Calculated properties

| Formula | Space group | System | Method | Remark | Result | lab value |
|---|---|---|---|---|---|---|
| SiWO₅ | C2/c | point defect Ga(Si), substituted fraction x = 1/4 | HISS | doubtful | calculated widest gap in the density of states around EF 4.306 eV | - |
| K2SrThSe4 | P2/m | - | M05-2X | - | calculated widest gap in the density of states around EF 5.167 eV; calculated energy separation between the highest filled and lowest empty states 5.167 eV | - |
| InAl₄P₅ | Cm | point defect Se(P) (site 2 of 5), 6.67% Se doping | DFT-PBEsol | - | calculated widest gap in the density of states around EF 1.427 eV; calculated energy separation between the highest filled and lowest empty states 0.000 eV | - |
| CdHgZn₂Te₄ | Amm2 | neutral point defect Va(Te) (next to 1 Cd, 1 Hg and 2 Zn), simulation box of 32 atoms | DFT-PBEsol | - | calculated widest gap in the density of states around EF 0.921 eV; calculated energy separation between the highest filled and lowest empty states 0.921 eV | - |
| InGa₆As₇ | Imm2 | - | DFT-HSE06 | - | calculated widest gap in the density of states around EF 1.113 eV; calculated energy separation between the highest filled and lowest empty states 1.113 eV | - |
| Cu2CdSnS3Se | Cm | neutral S vacancy (site 1 of 2), 32-atom cell | AM05 | - | calculated widest gap in the density of states around EF 0.231 eV; calculated energy separation between the highest filled and lowest empty states 0.231 eV | - |
| AgInGeS₄ | I4̄ | point defect Al(In), substituted fraction x = 1/5 | DFT-HSE06 | - | calculated widest gap in the density of states around EF 2.808 eV; calculated energy separation between the highest filled and lowest empty states 2.808 eV | - |
| orthorhombic KNbO₃ | - | point defect Cs(K), 25% Cs doping | DFT-HSE06 | - | calculated widest gap in the density of states around EF 3.920 eV; calculated energy separation between the highest filled and lowest empty states 3.920 eV | - |
| perovskite LaInO₃ | - | - | DD-r2SCANH | - | calculated widest gap in the density of states around EF 5.294 eV; calculated energy separation between the highest filled and lowest empty states 5.294 eV | - |
| tetragonal WO₃ | P4/ncc | point defect Ce(W), 25% Ce doping | DFT-HSE06 | doubtful: the moment doesn't fit the electron count, so bands are partly filled on this k-mesh | calculated widest gap in the density of states around EF 1.240 eV; calculated energy separation between the highest filled and lowest empty states 0.000 eV; total spin magnetic moment of the cell 1.778 μ_B; largest local spin magnetic moment μ_spin 0.399 μ_B | undoped WO3 (monoclinic, P21/c): band gap 2.8 eV |
| LiCu₃TiTe₄ | P4̄3m | point defect Cd(Li), substituted fraction x = 1/4 | HISS | doubtful | calculated widest gap in the density of states around EF 0.765 eV | undoped LiCu3TiTe4 (P-43m): band gap 1.34 eV (powder, diffuse reflectance) |
| Rb₂ZnPo₂ | Ibam | - | r2SCAN+rVV10 | - | calculated widest gap in the density of states around EF 1.652 eV; calculated energy separation between the highest filled and lowest empty states 1.652 eV | - |